Calculated properties

With r2SCAN, we obtain for intermetallic Pd2AlSn (P4/mmm, No. 123) a lightness (L*) of 85, a CIELAB a* of 0.00, a yellowness (b*) of 9 and a CIELAB chroma of 9.
With r2SCAN+rVV10, we obtain for Pm-3m SrTl(110) on P63/mmc AuSn(10-11) an ideal work of separation of 1.66 J/m2, a minimum interfacial distance of 2.71 Å and a contact potential difference Φ(SrTl) − Φ(AuSn) of -1.47 eV.
With GW (G₀W₀@PBEsol), we obtain for Ba2GeO4 (I4/mmm) (on the lattice of Ba2SnO4) a calculated electronic band gap of 3.53 eV.
Calculations on the neodymium copper oxide Nd4Cu2O7 (C2/m, No. 12) with r2SCAN yield a root-mean-square displacement of Nd along one axis at 0 K of 0.032 Å, a root-mean-square displacement of Cu along one axis at 0 K of 0.047 Å and a root-mean-square displacement of O along one axis at 0 K of 0.059 Å.
Calculations on hexagonal close-packed Tm with r2SCAN yield a lightness (L*) of 77, a CIELAB a* of -3, a yellowness (b*) of -1 and a CIELAB chroma of 3.
With PBEsol+DMFT at 600 K, paramagnetic, we obtain for Li3La2V4O12 (P42/mmc) (double counting: following, bands: pbesol, kelvin: 600) a gap in the paramagnetic DMFT spectral function of 0.0 eV, a correlation-induced mass enhancement calculated with DMFT of 1.93, a γ per formula unit (DMFT) of 50.3 mJ/(mol K²), a largest screened local moment along one axis from paramagnetic DMFT of 0.64 μB and a largest equal-time local moment ⟨m_z²⟩^(1/2) from dynamical mean-field theory (DMFT) of 1.65 μB.
Calculations on the titanium tantalum gold carbide Ti4Ta2Au3C3 (C2/c, No. 15) with r2SCAN yield a carbon 2p occupation number per atom of 3.4 and a barycentre of the filled part of the C 2p band referenced to the Fermi energy of -4.01 eV.
Calculations on amorphous La–Sc–Al–Hf–O–N (17 at.% La, 11.7 at.% Sc, 6.5 at.% Al, 5.2 at.% Hf, 52.5 at.% O and 7.2 at.% N) with r2SCAN+rVV10 (remark: a learned potential made the glass) yield a density of 5.658 g cm⁻³, a modulus of elasticity in tension of 104.451 GPa, a mean number of nearest neighbours around a cation of 5.762, a mean nearest-neighbour bond distance of 2.260 Å and a formation energy of -3.397 eV atom⁻¹.
With r2SCAN, we obtain for intermetallic Ni3Cu (Cmmm, No. 65) a Vzz at the Cu nucleus of 0.42 ×10²¹ V/m², an EFG asymmetry (Cu) of 0.99, a Cu NQCC (absolute value) of 2.26 MHz and a highest zero-field quadrupole resonance frequency of the Cu nuclei of 1.30 MHz.
Calculations on VGaAsO (P4/nmm, No. 129) with r2SCAN yield a bulk modulus B of 74 GPa.
With r2SCAN+U, we obtain for Ca(VO)2(PO4)2 (Fdd2) a magnetic polarization J of 0.14 T.
Calculations on NiWO4 (P2/c) with PBE+D3 yield a calculated minimum direct band gap of 1.24 eV. In the lab, NiWO4 (P2/c) shows a smallest direct gap of 3.0 eV (nanostructure, UV-Vis-NIR absorbance).
Calculations on the point defect H(i) in chalcopyrite BeGeAs2 (under the most favorable growth conditions for the defect) with r2SCAN with HSE06 band edges yield a ΔHf (EF = E_VBM + Eg/2) of 2.12 eV.
Calculations on Al on Si's site next to F on O's site in ZrSiO4 (I41/amd) with HSE06 yield a magnetic moment (q = +1) of 1 μB, a magnetic moment (q = 0) of 0 μB and a magnetic moment (q = -1) of 1 μB.
Calculations on the zirconium nickel germanide Zr2Ni2Ge (P4/mbm, No. 127) with r2SCAN yield an average imaginary part of the interband relative permittivity (800–2500 nm) of 38.
With r2SCAN+rVV10 shifted to the HSE06 gap, we obtain for Pt(NH3)2(OH)2Cl2 (P21/m) a long-wavelength refractive index of 1.84, a high-frequency dielectric constant ε∞ of 3.37, a n(589 nm) of 1.88, a long-wavelength refractive-index anisotropy of 0.166, a birefringence (λ = 589 nm) of 0.188 and an Abbe number (νd) of 29.